Calculated properties

DFT-PBEsol gives Al3RuNb2 (space group P63/mmc) an elastic constant C33 of 279.5 GPa, an elastic constant C44 of 107.8 GPa, a Poisson's ratio (Hill average) of 0.275, a longitudinal speed of sound in a polycrystal of 6.746 km/s, a transverse speed of sound in a polycrystal of 3.761 km/s and an elastic Debye temperature of 502.8 K.
DFT-PBEsol gives BaAs (space group P-6m2) an elastic constant C33 of 52.58 GPa, an elastic constant C44 of 16.93 GPa, a Poisson's ratio (Hill average) of 0.298, a longitudinal speed of sound in a polycrystal of 3.372 km/s, a transverse speed of sound in a polycrystal of 1.807 km/s and an elastic Debye temperature of 184.0 K.
DFT-r2SCAN predicts that AlBiCl6 (space group R-3) has an elastic constant C33 of 64.42 GPa, an elastic constant C44 of 30.17 GPa, a Poisson's ratio (Hill average) of 0.228, a longitudinal speed of sound in a polycrystal of 3.911 km/s, a transverse speed of sound in a polycrystal of 2.320 km/s and an elastic Debye temperature of 263.4 K.
DFT (LDA) predicts that hcp Y (space group P63/mmc) has an elastic constant C33 of 88.9 GPa, an elastic constant C44 of 25.0 GPa and an elastic constant C66 of 25.2 GPa. In experiments on it, the C33 is 76.9 GPa (hcp, single crystal, 300 K), the C44 is 24.31 GPa (hcp, single crystal, 300 K, adiabatic) and the C66 is 24.7 GPa.
OFR2 gives β-AlCo an elastic constant C33 of 337 GPa, an elastic constant C44 of 159 GPa and an elastic constant C66 of 159 GPa.
N12 gives LiBa2CuAs2 (space group P-6m2) an elastic constant C33 of 69.23 GPa, an elastic constant C44 of 31.78 GPa, a Poisson's ratio (Hill average) of 0.217, a longitudinal speed of sound in a polycrystal of 3.963 km/s, a transverse speed of sound in a polycrystal of 2.383 km/s and an elastic Debye temperature of 267.5 K.
DFT-PBEsol predicts that Ta2HgO6 (space group P42/mnm) has an elastic constant C33 of 307.8 GPa, an elastic constant C44 of 44.21 GPa, a Poisson's ratio (Hill average) of 0.354, a longitudinal speed of sound in a polycrystal of 5.357 km/s, a transverse speed of sound in a polycrystal of 2.545 km/s and an elastic Debye temperature of 364.9 K.
DFT-r2SCAN gives InLuO3 (space group R3c) (on the lattice of LuBiO3) an elastic constant C33 of 141.1 GPa, an elastic constant C44 of 42.99 GPa, a Poisson's ratio (Hill average) of 0.233, a longitudinal speed of sound in a polycrystal of 4.377 km/s, a transverse speed of sound in a polycrystal of 2.584 km/s and an elastic Debye temperature of 343.8 K.
DFT-r2SCAN gives LuRu2B2 (space group I4/mmm) an elastic constant C33 of 191.6 GPa, an elastic constant C44 of 23.95 GPa, a Poisson's ratio (Hill average) of 0.291, a longitudinal speed of sound in a polycrystal of 4.750 km/s, a transverse speed of sound in a polycrystal of 2.577 km/s and an elastic Debye temperature of 353.1 K.
DFT-HSE06 gives fluorite EuF2 an elastic constant C33 of 119 GPa, an elastic constant C44 of 29.4 GPa and an elastic constant C66 of 29.4 GPa. When it is measured, the C44 is 29.9 GPa (fluorite, single crystal, 300 K, ultrasonic).
DFT-r2SCAN gives Ag2B (space group P63/mmc) an elastic constant C33 of 171.1 GPa, an elastic constant C44 of 53.29 GPa, a Poisson's ratio (Hill average) of 0.374, a longitudinal speed of sound in a polycrystal of 4.169 km/s, a transverse speed of sound in a polycrystal of 1.871 km/s and an elastic Debye temperature of 259.2 K.
DFT-PBEsol gives ordered ScTe0.5Se0.5 (space group P63/mmc) an elastic constant C33 of 134.7 GPa, an elastic constant C44 of 73.62 GPa, a Poisson's ratio (Hill average) of 0.271, a longitudinal speed of sound in a polycrystal of 4.998 km/s, a transverse speed of sound in a polycrystal of 2.801 km/s and an elastic Debye temperature of 332.8 K.
r2SCAN0 predicts that 2H-MoSe2 has an elastic constant C33 of 18.3 GPa, an elastic constant C44 of 7.8 GPa and an elastic constant C66 of 72.5 GPa. In experiments on it, the C33 is 54.9 GPa (femtosecond pump-probe), the C44 is 17.75 GPa (Raman spectroscopy) and the C66 is 71 GPa (single crystal, micro-Brillouin light scattering).
DFT-PBEsol gives Hg2SiS4 (space group I-42m) an elastic constant C33 of 51.14 GPa, an elastic constant C44 of 23.74 GPa, a Poisson's ratio (Hill average) of 0.315, a longitudinal speed of sound in a polycrystal of 3.164 km/s, a transverse speed of sound in a polycrystal of 1.643 km/s and an elastic Debye temperature of 189.6 K.
DFT-HSE06 gives TiSrP2O8 (space group P-3) an elastic constant C33 of 76.85 GPa, an elastic constant C44 of 19.79 GPa, a Poisson's ratio (Hill average) of 0.295, a longitudinal speed of sound in a polycrystal of 4.639 km/s, a transverse speed of sound in a polycrystal of 2.500 km/s and an elastic Debye temperature of 354.4 K.
DFT-PBEsol predicts that TiW2 (space group P63/mmc) has an elastic constant C33 of 351.7 GPa, an elastic constant C44 of 62.28 GPa, a Poisson's ratio (Hill average) of 0.338, a longitudinal speed of sound in a polycrystal of 4.993 km/s, a transverse speed of sound in a polycrystal of 2.471 km/s and an elastic Debye temperature of 321.7 K.
revPBE+D3 predicts that post-perovskite PtCaO3 has an elastic constant C33 of 310 GPa, an elastic constant C44 of 67.2 GPa and an elastic constant C66 of 88.4 GPa.
PBE+D3 predicts that chalcopyrite-type ZnSiP2 has an elastic constant C33 of 141 GPa, an elastic constant C44 of 72.7 GPa and an elastic constant C66 of 70.8 GPa.
PBE+U gives szomolnokite (FeSO4·H2O) (space group C2/c) an elastic constant C33 of 62.7 GPa, an elastic constant C44 of 23.2 GPa and an elastic constant C66 of 27.8 GPa.
SCAN predicts that B1 HfN has an elastic constant C33 of 642 GPa, an elastic constant C44 of 118 GPa and an elastic constant C66 of 118 GPa. As measured, it has a C44 of 150 GPa (295 K, neutron scattering).
DFT-HSE06 predicts that Ti3MoRu2 (space group P4/mmm) has an elastic constant C33 of 401.7 GPa, an elastic constant C44 of 70.22 GPa, a Poisson's ratio (Hill average) of 0.324, a longitudinal speed of sound in a polycrystal of 6.407 km/s, a transverse speed of sound in a polycrystal of 3.272 km/s and an elastic Debye temperature of 445.9 K.
DFT-PBEsol gives Al2Ni3ZnTi2 (space group P-4m2) an elastic constant C33 of 208.1 GPa, an elastic constant C44 of 109.3 GPa, a Poisson's ratio (Hill average) of 0.322, a longitudinal speed of sound in a polycrystal of 6.302 km/s, a transverse speed of sound in a polycrystal of 3.229 km/s and an elastic Debye temperature of 460.0 K.
DFT (LDA) predicts that AgInCl4 (space group I-4) has an elastic constant C33 of 19.63 GPa, an elastic constant C44 of 5.33 GPa, a Poisson's ratio (Hill average) of 0.403, a longitudinal speed of sound in a polycrystal of 2.400 km/s, a transverse speed of sound in a polycrystal of 0.967 km/s and an elastic Debye temperature of 111.1 K.